First-principles data

crystal  symmetry  system  method  remark  result  experimental value
BaFe(SeO4)2  P-1  -  r2SCAN+U  -  Curie temperature 1.3 K; mean field temperature 3.5 K; Curie Weiss temperature 3.5 K; magnon bandwidth 0.82 meV  -
Al2O3  Pna21  N dopant on an O site, 4a position with (x, y, z) = (0.02, 0.82, 0.13)  r2SCAN with HSE06 band edges  further charges may be stable  unpaired electrons (charge 0) 1; unpaired electrons (charge -1) 0.00  -
C10H10BrClN2OS  P-1  -  r2SCAN+rVV10  -  field gradient Vzz (Cl) 33.8 ×10²¹ V/m²; field gradient's asymmetry (Cl) 0.00; quadrupole coupling size (Cl) 66.7 MHz; highest NQR line (Cl) 33.4 MHz  -
LaScMg2Ag4  R-3m  -  DFT-r2SCAN  -  field gradient Vzz (La) -2.87 ×10²¹ V/m²; field gradient's asymmetry (La) 0.00; quadrupole coupling size (La) 14.3 MHz; highest NQR line (La) 3.07 MHz; field gradient Vzz (Sc) -0.58 ×10²¹ V/m²; field gradient's asymmetry (Sc) 0.00  -
Fe4Ru8Ga3Ge  R-3m  -  DFT-r2SCAN  metallic, and in good metals electrons carry most of the heat  bulk over shear modulus 1.98; longitudinal sound speed 6.22 km/s; transverse sound speed 3.42 km/s; mean sound speed 3.81 km/s; Debye temperature 480 K; minimum lattice thermal conductivity 1.3 W/(m K)  -
MgFe2Br8  C2/m  -  DFT-HSE06  -  sizes of the largest moments within atomic spheres (Fe) 3.90 μB; sizes of the largest moments within atomic spheres (Br) 0.18 μB  -
Zr3Ta  Pmmn  -  DFT-r2SCAN  -  elastic constant (C44) 60.6 GPa; elastic constant (C55) 49.1 GPa; elastic constant (C66) 38.7 GPa  -
Rh4Pd5Si4  I4/m  -  DFT-r2SCAN  -  states at the Fermi level per eV per atom of its element (Rh 4d) 0.86; states at the Fermi level per eV per atom of its element (Pd 4d) 0.30; states at the Fermi level per eV per atom of its element (Si 3p) 0.32  -
Cs2Ag2PbBr6  C2/m  -  DFT-HSE06  -  theoretical least direct gap 3.06 eV; theoretical band gap with spin-orbit coupling 2.69 eV; theoretical least direct gap with spin-orbit coupling 2.79 eV  -
In4GaB2P7  Imm2  under biaxial strain of +3% in the (010) plane  DFT-r2SCAN  -  longest distance from B to its first shell of neighbours 2.278 Å; strain normal to the (010) plane -1.503 %  -
Mn3MoN4  I-42m  -  DFT-r2SCAN  -  density 5.36 g/cm³; energy above competing phases 16 meV/atom; cohesive energy 4.91 eV/atom  -
SrAuAg2(11-20) surface  R3m  d_slab = 9.3 Å  HSE12s  doubtful: it includes the strain energy of another functional's geometry  surface energy 0.67 J/m²  -
stannite-type Cu2ZnSiTe4  -  under biaxial strain of +1.6% in the (001) plane  OFR2  -  theoretical smallest direct gap 0.327 eV  unstrained Cu2ZnSiTe4 (stannite, I-42m): band gap 1.47 eV (300 K, direct)
Nb3VSe10  Pm  under biaxial strain of +1% in the (001) plane  r2SCAN+D3(BJ)  -  volume 25.7 Å³ per atom  -
ZrFe3Co3Ga6  P-1  -  DFT-r2SCAN  the magnetic order is undecided  net magnetic moment 0.00 μB per atom  -
protoenstatite (MgSiO3)  -  -  DFT-HSE06  -  electronic permittivity 2.63; refractive index 1.62; birefringence 0.004; reflectance below the gap 0.056; electronic polarisability 4.52 Å³ per formula unit  size of the birefringence 0.01 (protoenstatite, at 589 nm); MgSiO3 (Pbca): electronic permittivity 2.66 (along c, 60 K, polarised infrared reflectance); MgSiO3 (enstatite (orthorhombic)): refractive index 1.65 (at 589 nm, single value)